At the HSE level, α-cadmium diphosphide (+1% (100) biaxial strain) shows an a of 9.859 angstrom, a lattice parameter b of 5.493 angstrom, a length of lattice vector c of 5.252 angstrom, a ρ_calc of 4.072 g cm⁻³, an average nearest-neighbor distance of 2.302 angstrom and a shortest Cd–neighbor distance in the first coordination shell of 2.567 angstrom. Measurements on CdP2 (Pna21) find a = 9.9, b = 5.408, c = 5.171 Å (diffraction, on the paper's own axes). Measurements on unstrained CdP2 (α, Pna21) find a density of 4.19 g/cm³ (single crystal, directly measured density).
According to r²SCAN, HfSnO4 (Cmmm, #65) has an a of 6.769 angstrom, a lattice parameter b of 6.819 angstrom, a length of lattice vector c of 3.198 angstrom, a ρ_calc of 8.128 g cm⁻³, an average nearest-neighbor distance of 2.071 angstrom and a shortest Sn–neighbor distance in the first coordination shell of 2.066 angstrom.
At the r²SCAN level, Ag4Mg5Tl (P4/mmm) (+4.5% biaxial strain in the (001) plane) shows an a of 3.439 angstrom, a length of lattice vector c of 16.64 angstrom, a ρ_calc of 6.391 g cm⁻³, an average nearest-neighbor distance of 2.920 angstrom, a shortest Mg–neighbor distance in the first coordination shell of 2.887 angstrom and a longest Mg–X distance (X = first-shell neighbor) of 3.439 angstrom.
According to r²SCAN, tetragonal SrHfO3 (I4/mcm) (+3% biaxial strain in the (001) plane) has an a of 5.915 angstrom, a length of lattice vector c of 8.182 angstrom, a ρ_calc of 7.288 g cm⁻³, an average nearest-neighbor distance of 2.202 angstrom, a shortest Hf–neighbor distance in the first coordination shell of 2.045 angstrom and a longest Hf–X distance (X = first-shell neighbor) of 2.124 angstrom. Experimentally, unstrained SrHfO3 (orthorhombic perovskite, Pnma) has a density of 7.6 g/cm³.
At the r²SCAN level, Ag2CuAlSe4 (I-4, #82) (+3.6% uniaxial strain parallel to [001]) shows an a of 5.740 angstrom, a length of lattice vector c of 11.58 angstrom, a ρ_calc of 5.415 g cm⁻³, an average nearest-neighbor distance of 2.443 angstrom, a shortest Ag–neighbor distance in the first coordination shell of 2.596 angstrom and a longest Ag–X distance (X = first-shell neighbor) of 2.605 angstrom.
According to r2SCAN+D3(BJ), TaPtTe5 (P21/m, #11) has an a of 3.735 angstrom, a lattice parameter b of 15.50 angstrom and a length of lattice vector c of 7.020 angstrom.
According to r²SCAN, zirconium incorporated on the aluminum sublattice (site 2 of 2) in D022 vanadium trialuminide (16.7% Zr substitution) has an a of 3.879 angstrom, a length of lattice vector c of 8.481 angstrom, a mean distance between the dopant and its 12 nearest neighbours of 2.829 angstrom and a volumetric strain based on volume per atom of 10.47 %.
At the GGA-PBEsol level, indium incorporated on the tungsten sublattice in tetragonal tungsten trioxide (P4/ncc, #130) (1/8 substitution) shows an a of 5.406 angstrom, a length of lattice vector c of 7.849 angstrom, a mean distance between the dopant and its 5 nearest neighbours of 2.059 angstrom and a volumetric strain based on volume per atom of 5.766 %.
At the r2SCAN+D3(BJ) level, Hf3S3Se2Te (P3m1, #156) (+2.25% (0001) biaxial strain) shows an a of 3.804 angstrom, a length of lattice vector c of 18.28 angstrom, a ρ_calc of 6.649 g cm⁻³, an average nearest-neighbor distance of 2.639 angstrom, a shortest Se–neighbor distance in the first coordination shell of 2.679 angstrom and a longest Se–X distance (X = first-shell neighbor) of 2.681 angstrom.
According to r²SCAN, La2Cu4AlSn3 (C222) has an a of 6.204 angstrom, a lattice parameter b of 6.207 angstrom and a length of lattice vector c of 10.73 angstrom.
At the r²SCAN level, indium incorporated on the tin sublattice in SnGe5Se5Te (P3m1, #156) (1/4 substitution) shows an a of 3.989 angstrom, a length of lattice vector c of 21.83 angstrom, a mean distance between the dopant and its 6 nearest neighbours of 3.095 angstrom and a volumetric strain based on volume per atom of -0.539 %.
At the r²SCAN level, SrCu (Pnma, #62) shows an a of 16.52 angstrom, a lattice parameter b of 4.370 angstrom and a length of lattice vector c of 6.270 angstrom.
At the r²SCAN level, ordered Ga0.5Al0.5P (R3m, #160) (+1.5% (0001) biaxial strain) shows an a of 3.920 angstrom, a length of lattice vector c of 18.79 angstrom, a ρ_calc of 3.160 g cm⁻³, an average nearest-neighbor distance of 2.368 angstrom, a shortest Ga–neighbor distance in the first coordination shell of 2.369 angstrom and a longest Ga–X distance (X = first-shell neighbor) of 2.391 angstrom.
According to r²SCAN, Al2B3N5 (R3m, #160) has an a of 2.788 angstrom, a length of lattice vector c of 34.22 angstrom, a ρ_calc of 3.383 g cm⁻³, an average nearest-neighbor distance of 1.620 angstrom, a shortest B–neighbor distance in the first coordination shell of 1.519 angstrom and a longest B–X distance (X = first-shell neighbor) of 1.696 angstrom.
According to r²SCAN, Co substituting for Fe (site 1 of 2) in FeNi2 (P-62m) (1 in 9) has an a of 6.821 angstrom, a length of lattice vector c of 2.453 angstrom, a mean distance between the dopant and its 11 nearest neighbours of 2.421 angstrom and a volumetric strain based on volume per atom of -0.363 %.
According to r²SCAN, ordered CuIn0.5Ga0.5SeTe (C2, #5) (+1.5% (001) biaxial strain) has an a of 8.506 angstrom, a lattice parameter b of 11.98 angstrom, a length of lattice vector c of 5.941 angstrom, a ρ_calc of 5.687 g cm⁻³, an average nearest-neighbor distance of 2.514 angstrom and a shortest Se–neighbor distance in the first coordination shell of 2.435 angstrom.